Simulation summary

formula; space group; method; electron-phonon coupling constant λ (r2SCAN); experiment
La3Pt4; R-3; linear response in r2SCAN; 0.47; -
MnP-type WP; Pnma; linear response in r2SCAN; 0.48; electron–phonon coupling constant 0.453 (single crystal, by McMillan's formula, McMillan formula)